Computed values

With PET-OMAD-S (machine-learned potential), we obtain for Ba1 Pd4 Y1 [F-43m, #216] a V/N of 19.4 Å³/atom.

As measured, unstrained NiMn (Pm-3m) has a volume of 13.23 Å³/atom (diffraction). With DFT-r2SCAN, we obtain for B2 NiMn (+1.6% axial strain in the [110] direction) a V/N of 12.6 Å³/atom.

With DFT-PBEsol, we obtain for Al3 Ca2 Mg1 Ni4 [P-4m2, #115] (+0.8% axial strain in the [001] direction) a V/N of 17.0 Å³/atom.

Calculations on As6 Ga6 In1 Sb1 [R3m, #160] (at p = 4 GPa) with GFN1-xTB (tight binding) yield a V/N of 23.4 Å³/atom.

Calculations on NiAu3In8 [Pm-3m] with PET-OMAD-S (machine-learned potential) yield a V/N of 22.2 Å³/atom.

Calculations on La2 Mg1 O6 Pd1 [P2_1/c, #14] with DFT-r2SCAN yield a V/N of 12.3 Å³/atom.

Calculations on Ag1 Pt1 Ta6 [Pm-3, #200] with DFT-r2SCAN yield a V/N of 17.4 Å³/atom.

Calculations on RaCm2Si2S8 [Cc, #9] with r²SCAN+rVV10 yield a V/N of 24.5 Å³/atom.

With DFT-r2SCAN, we obtain for Sr4Ca5 [I4/mmm] a V/N of 48.9 Å³/atom.

Calculations on Fe2 Ga9 Sr1 [P6/mmm, #191] with DFT-r2SCAN yield a V/N of 17.2 Å³/atom.

With r²SCAN+rVV10, we obtain for As1 Bi1 Sn1 [C2/m, #12] a V/N of 28.7 Å³/atom.

In the lab, NpBr3 (P63/m) shows a volume of 29.73 Å³/atom (diffraction). With PET-OMat-S+D3(BJ) (machine-learned potential), we obtain for NpBr3 [P63/m] a V/N of 28.8 Å³/atom.

Calculations on Nb2 Ni1 V1 [Ama2, #40] (+1.6% axial strain in the [010] direction) with DFT-PBEsol yield a V/N of 14.8 Å³/atom.

Calculations on ScCoZn [Pnma] with DFT-r2SCAN yield a V/N of 15.4 Å³/atom.

With DFT-r2SCAN, we obtain for Ga22 O5 Se23 [Cm, #8] a V/N of 24.2 Å³/atom.

With rVV10, we obtain for ordered PtS0.75Se0.5Te0.75 [P3m1, #156] a V/N of 23.1 Å³/atom.

Calculations on IrPd2NiGe2 [P-4m2] with vdW-DF-cx yield a V/N of 14.6 Å³/atom.

Calculations on Cu4 Hg1 Sc1 [F-43m, #216] with DFT-PBEsol yield a V/N of 14.0 Å³/atom.

With r²SCAN+rVV10, we obtain for lead disulfide [P-3m1, #164] a V/N of 24.3 Å³/atom.

With DFT-PBEsol, we obtain for Cd1 Pb4 S4 Se1 [R3m, #160] a V/N of 25.0 Å³/atom.

With DFT-r2SCAN, we obtain for Cd1 Np3 O12 Rb4 [Im-3m, #229] a V/N of 15.8 Å³/atom.

Calculations on Bi2 Ga1 Ti3 Zr3 [P-62m, #189] with DFT-PBEsol yield a V/N of 20.2 Å³/atom.

Calculations on Pd5Au2Te [I4/mmm] with DFT-r2SCAN yield a V/N of 16.4 Å³/atom.

With HSE06+D3(BJ), we obtain for HfTiSe2Te2 [P-3m1] (+1.5% uniaxial strain along [11-20]) a V/N of 24.0 Å³/atom.

Calculations on Ba4 Bi5 Sn2 [P2/m, #10] with r²SCAN+rVV10 yield a V/N of 37.5 Å³/atom.

With DFT-r2SCAN, we obtain for Al2 Mg1 P4 Si1 [I-4, #82] a V/N of 20.6 Å³/atom.

With SevenNet-0 (machine-learned potential), we obtain for chalcopyrite MgSiAs2 [I-42d] a V/N of 24.1 Å³/atom.

With DFT-r2SCAN, we obtain for Be1 N4 Sr1 Zr2 [Cmcm, #63] a V/N of 12.3 Å³/atom.

With DFT-r2SCAN, we obtain for Fe3 Ga2 Si3 [P-1, #2] a V/N of 12.2 Å³/atom.

Calculations on Li1 Mn1 O9 P3 [P-6c2, #188] with r²SCAN+U yield a V/N of 12.3 Å³/atom.

Calculations on Pd3Ag8 [C2/m] with DFT-r2SCAN yield a V/N of 16.5 Å³/atom.

Calculations on Mg3Zn2Se5 [I-4m2] (+3% uniaxial strain along [110]) with MACE-MPA-0 (machine-learned potential) yield a V/N of 25.9 Å³/atom.